At the PBE+D3 level, CuAu-ordered GaAlN2 (space group P-4m2) (+1% biaxial strain in the (001) plane) shows a theoretical minimum direct band gap of 2.732 eV.
At the r²SCAN level, TbMnO3 (space group Cmcm) shows a volume of 11 Å³ per atom. In experiments on TbMnO3 (Pnma), the volume is 11.49 Å³/atom (diffraction).
At the PET-OMat, anharmonic (SCPH), on a structure that the potential relaxed and DFT didn't level, HHfP3Sr3 (space group #221) (temperature: 300) shows a minimum static SCPH frequency in the supercell at 300 K with a machine-learning interatomic potential of -63 cm-1, a static ω of the softest cell-doubling phonon (T = 300 K, SCPH, ML potential) of -48 cm-1, a static ω(Γ) of the lowest optical mode, if IR-active, at T = 300 K (SCPH, MLIP) of -63 cm-1 and a σ^A(300 K) from SCPH using an ML potential of 0.83.
According to PBEsol, BeSeTeZn (space group #156) has an elastic-constant Debye temperature TD of 299.1 K.
According to r²SCAN, Al2ZnZr (space group #123) has a density ρ of 5.23 g/cc, an energy above the lowest-energy combination of other phases of -15 meV per atom, a cohesive energy of 4.10 eV atom⁻¹ and an electronic density of states at the Fermi level N(EF) of 0.23 per eV per atom.
At the r²SCAN level, Al3GeNi2Sc3 (space group #174) shows a net magnetization of 0.0 μB/atom.
According to PBEsol, barium dioxide (space group #225) has a density ρ of 4.922 g/cc. As measured, BaO2 (tetragonal, I4/mmm) has a density of 5.43 g/cm³.
At the PBEsol level, rock-salt zirconium(III) nitride (space group #225) shows a DOS within ~0.2 eV of EF of 0.326 states/eV per atom, an average band velocity magnitude at EF of 10.38 10⁵ m/s, an intraband plasma frequency ωp (isotropic average) of 8.935 eV and a product of resistivity and electron mean free path, averaged over directions of 6.558 10⁻¹⁶ Ω m². As measured, ZrN (Fm-3m) has a plasma energy of 8.08 eV (film, Drude-Lorentz fit to a published dielectric function).
According to AMSET (r²SCAN's bands fitted to HSE06's, with spin-orbit coupling), AgBaBrTe (space group #129) (temperature: 300, bands: hse06, carriers: electrons, doping: 19) has an n-type Seebeck coefficient S (10¹⁹ cm⁻³, 300 K, AMSET) of -178 uV/K, an AMSET-calculated power factor (PF) at 300 K, maximised over electron concentration of 5.9 μW/(cm K²) and a maximum n-type thermoelectric figure of merit at 300 K for an assumed κL of 0.14.
At the PBE level, the HO-Si-CH2-Si(NH)-NH2 dimer structure at ε = −1% shows a steric and strain contribution to the energy of 1.19 eV per dimer.
At the optB86b-vdW level, 1T-rhodium ditelluride shows a density ρ of 8.21 g/cc and an electronic density of states at the Fermi level N(EF) of 0.568 per eV per atom. In the lab, it shows a density of 8.26 g/cm³ (X-ray density).
According to r²SCAN+rVV10, ζ-divanadium pentoxide (space group #12) has a low-frequency dielectric constant of 21. When V2O5 (Pmmn) is measured, the static permittivity is 13.84.
According to r²SCAN, Cu2Se3Si (space group #9) has a density ρ of 5.25 g/cc, an energy above the lowest-energy combination of other phases of 19 meV per atom and a cohesive energy of 3.69 eV atom⁻¹. When Cu2Se3Si (Cc) is measured, the density is 5.15 g/cm³ (β, monoclinic).
At the r²SCAN level, Ba2O6TiV (space group #123) shows a theoretical VBM–CBM gap of 0.0 eV.
According to PBEsol, potassium fluoride (space group #225) has a length of lattice vector a of 5.290 angstrom, a density ρ of 2.607 g/cc, an average nearest-neighbour interatomic distance of 2.645 angstrom and an average distance between K and its 6 nearest neighbours of 2.645 angstrom. In experiments on it, a = 5.35 Å (single crystal) and the density is 2.48 g/cm³ (carobbiite).
According to revPBE, alpha-ditantalum carbide (space group #164) has a DOS within ~0.2 eV of EF of 0.237 states/eV per atom.